Calculated properties

| crystal | space group | case | functional | remark | result | experiment |
|---|---|---|---|---|---|---|
| ZnSb2O6 | P4_2/mnm | H interstitial defect (H_i) | HSE | - | donor level (0/+1) above E_v 2.74 eV; donor ionization energy (0/+1) 0.03 eV | - |
| TiTaW6 | P4/mmm | - | r²SCAN | - | incompressibility 276 GPa | - |
| Cd3O2S | Cc | O self-interstitial (O_i), growth conditions most conducive to defect formation | r2SCAN with HSE06 band edges | - | formation energy (E_F = E_g/2) 1.95 eV | - |
| Ag25Bi3O18 | P-3 | - | r²SCAN | - | volume per atom 15.9 Å³/atom | volume = 15.77 Å³/atom (diffraction) |
| Fr2UBr6 | Fm-3m | - | r2SCAN+U | - | magnetic moment 0.22 μ_B/atom | - |
| amorphous Si3N4 | - | F replacing N (F_N) | HSE | this method failed its lab check in oxides; a learned potential made the glass | standard deviation of the (+2/0) charge transition level above the VBM across sites 0.35 eV | - |
| CaCu2Ge | P6_3/mmc | - | PET-MAD-S 1.6 (machine-learned potential) | - | frequency of the lowest Γ-point optical mode (negative values denote imaginary frequencies) 45.88 cm^-1 | - |
| CaMgZn | P2_1/c | - | r²SCAN | - | mean net atomic charge of Ca from Bader analysis 1.31 e; mean net atomic charge of Mg from Bader analysis 0.82 e; mean net atomic charge of Zn from Bader analysis -2.14 e | - |
| SrAg2Se2 | P-3m1 | - | SCAN | - | computed E_g^dir 0.920 eV | - |
| MgSiO3 post-perovskite | - | - | r²SCAN | - | volume per atom 8.1 Å³/atom | MgSiO3 (Pbca): volume = 10.40 Å³/atom (diffraction) |
| HfNi6Si4 | P-6m2 | - | r²SCAN | - | DOS at E_F with SOC 0.66 per eV per atom; E_coh with spin-orbit coupling 5.37 eV per atom | - |
| Zr6CN3 | R3 | - | vdW-DF-cx | - | magnetic moment 0.00 μ_B/atom | - |